- Sr<sub>2</sub>Al<sub>2</sub>Ge<sub>3</sub> (C2/m, monoclinic): DFT-HSE06 calculated E<sub>gap</sub> 0.0 eV
- MnFe<sub>2</sub>P (I-4, tetragonal): DFT-r2SCAN calculated E<sub>gap</sub> 0.0 eV
- rhombohedral HfTiZrS3Se3 (#146): HSE06+D3 calculated E<sub>gap</sub> 1.0 eV
- CaSc2TiO6 (R-3): DFT-HSE06 calculated E<sub>gap</sub> 5.3 eV
- Tl<sub>3</sub>MnSe<sub>4</sub> (I-43m, cubic): r²SCAN+rVV10 calculated E<sub>gap</sub> 0.0 eV
- MgHg<sub>2</sub>O<sub>3</sub> (P1, triclinic): HSE06+D3(BJ) calculated E<sub>gap</sub> 1.6 eV
- hexacelsian (BaAl<sub>2</sub>Si<sub>2</sub>O<sub>8</sub>) (P-3, trigonal): DFT-HSE06 calculated E<sub>gap</sub> 6.7 eV
- Bi<sub>2</sub>ZnTiO<sub>6</sub> (Cm, monoclinic): DFT-HSE06 calculated E<sub>gap</sub> 2.6 eV
- Ti2Nb4Ni9 (Cm): DFT-r2SCAN calculated E<sub>gap</sub> 0.0 eV
- MoTe<sub>2</sub>O<sub>7</sub> (P2<sub>1</sub>/c, monoclinic): DFT-HSE06 calculated E<sub>gap</sub> 4.2 eV
- Eu<sub>3</sub>V<sub>2</sub>O<sub>3</sub>S<sub>4</sub> (P6<sub>3</sub>, hexagonal): DFT-HSE06 calculated E<sub>gap</sub> 0.7 eV
- (100) In<sub>3</sub>AsSSe<sub>2</sub> surface (Pmn2<sub>1</sub>, orthorhombic), 8.2 Å slab: HISS calculated E<sub>gap</sub> 2.3 eV
- delafossite AgInO2 (R-3m): DFT-HSE06 calculated E<sub>gap</sub> 1.6 eV [measured: band gap 2.05 eV (3-layer polytype, powder, diffuse reflectance)]
- BiAsTe<sub>3</sub> (R3m, rhombohedral): HISS+SOC calculated E<sub>gap</sub> 0.2 eV
- cubic Ba2IrZnO6 (No. 225): DFT-r2SCAN calculated E<sub>gap</sub> 0.4 eV
- Sr<sub>6</sub>MgW<sub>4</sub>O<sub>18</sub> (P1, triclinic): DFT-HSE06 calculated E<sub>gap</sub> 1.8 eV
- InI<sub>3</sub>, nanosheet: HSEsol calculated E<sub>gap</sub> 2.8 eV
- Hg<sub>2</sub>WO<sub>4</sub> (C2/c, monoclinic): DFT-HSE06 calculated E<sub>gap</sub> 2.8 eV
- KNa2P3O9 (P-1): DFT-HSE06 calculated E<sub>gap</sub> 7.2 eV
- CuPt-ordered GaSb<sub>0.5</sub>As<sub>0.5</sub>: DFT-HSE06 calculated E<sub>gap</sub> 0.1 eV [measured: GaSb0.5As0.5 (alloy, F-43m): band gap 0.81 eV]
- GaB<sub>3</sub>N<sub>2</sub>P<sub>2</sub>, nanosheet: GW (G0W0 from r²SCAN) calculated E<sub>gap</sub> 3.3 eV
- ordered TiSe<sub>1.25</sub>Te<sub>0.75</sub> (P3m1, trigonal), at the lattice parameters of Mo<sub>4</sub>Se<sub>5</sub>Te<sub>3</sub>: DFT-HSE06 calculated E<sub>gap</sub> 0.0 eV
- TiTaRu<sub>4</sub>AlSi (R3m, rhombohedral): DFT-HSE06 calculated E<sub>gap</sub> 0.6 eV
- C<sub>16</sub>H<sub>17</sub>F<sub>3</sub>N<sub>2</sub>O<sub>2</sub> (P-1, triclinic): DFT-HSE06 calculated E<sub>gap</sub> 3.4 eV
- ordered Cs<sub>2</sub>Se<sub>0.5</sub>S<sub>2.5</sub> (Cm, monoclinic): DFT-HSE06 calculated E<sub>gap</sub> 2.3 eV
- Ba<sub>24</sub>Zr<sub>3</sub>RuO<sub>31</sub>S (P4mm, tetragonal): DFT-HSE06 calculated E<sub>gap</sub> 2.5 eV
- ordered Na<sub>0.8</sub>Li<sub>0.2</sub>I (Immm, orthorhombic): DD-RSH-CAM calculated E<sub>gap</sub> 6.0 eV
- MgCdHgS<sub>3</sub> (Imm2, orthorhombic): DFT-HSE06 calculated E<sub>gap</sub> 2.0 eV
- Cs<sub>2</sub>H<sub>6</sub>GeO<sub>6</sub> (R-3, rhombohedral): r²SCAN0 calculated E<sub>gap</sub> 7.0 eV
- Na<sub>2</sub>BeGeO<sub>4</sub> (P2<sub>1</sub>/c, monoclinic): DFT-HSE06 calculated E<sub>gap</sub> 5.7 eV
- La<sub>4</sub>N<sub>2</sub>Te<sub>3</sub> (C2/c, monoclinic): N12-SX calculated E<sub>gap</sub> 1.8 eV
- Ru<sub>3</sub>Al<sub>5</sub> (Amm2, orthorhombic), at the lattice parameters of Ag<sub>3</sub>Al<sub>5</sub>: DFT-HSE06 calculated E<sub>gap</sub> 0.0 eV